compound & symmetry & system & method & remark & result & experiment \\
\hline
matlockite-type samarium oxide chloride & - & - & DFT (r2SCAN) & - & formation energy -3.4 eV per atom & formation enthalpy -994.9 kJ/mol, or -3.437 eV/atom (powder, average of published experimental values) \\
Pt$_2$AgZn intermetallic & P4/mmm & - & DFT (r2SCAN) & - & elastic constant (C11) 293 GPa; elastic constant (C12) 106 GPa; elastic constant (C13) 156 GPa; elastic constant (C33) 211 GPa; elastic constant (C44) 69.0 GPa; elastic constant (C66) 38.9 GPa & - \\
barium palladium telluride BaPdTe & I4$_1$md & - & r2SCAN with spin–orbit coupling & The undoped crystal's own electrons and holes change the coefficient by 10 μV/K or more up to 10¹⁸ per cm³ at 600 K and up to 10¹⁹ at 900 K, and the second set's often at heavier doping and lower temperature too. Those values hang on the gap, and on giving electrons and holes the same relaxation time. r2SCAN usually makes a gap too narrow. HSE06 gives these bands a gap of 1.08 eV & undoped Seebeck coefficient with scattering by density of states (600 K) -322 μV/K; undoped Seebeck coefficient with scattering by density of states (900 K) -100 μV/K & - \\
yttrium tungsten oxide Y$_6$WO$_{12}$ & R$\bar{3}$ & (0001)-oriented surface & DFT (r2SCAN) & - & surface ionization energy 6.2 eV & - \\
Ti6Ga2O & Fm-3m & - & DFT (r2SCAN) & - & formation energy -1.0 eV per atom & - \\
Mn2HfTiO6 & R3 & - & r2SCAN+U & - & Curie temperature 40 K; mean field temperature 67 K; Curie Weiss temperature -123 K; magnon bandwidth 7.3 meV & - \\
SrMgMn$_2$O$_3$Te & I4mm & - & DFT (r2SCAN) & - & density 5.10 g/cm³; cohesive energy 4.67 eV/atom & - \\
potassium cobalt molybdenum oxide K$_4$CoMo$_4$O$_{15}$ & P$\bar{1}$ & - & r2SCAN+U & - & elastic constant (C24) 0.1 GPa; elastic constant (C25) -1.5 GPa; elastic constant (C26) -1.3 GPa; elastic constant (C34) 0.2 GPa; elastic constant (C35) 1.7 GPa; elastic constant (C36) 1.1 GPa & - \\